According to r2SCAN+rVV10, Sn4CdSeTe4 (R3m) has a volume of 29.8 Å³/atom.
Experimentally, PdLi (Pm-3m) has a volume of 13.31 Å³/atom (diffraction). According to SevenNet-0 (machine-learned potential), B2 PdLi has a volume of 13.5 Å³/atom.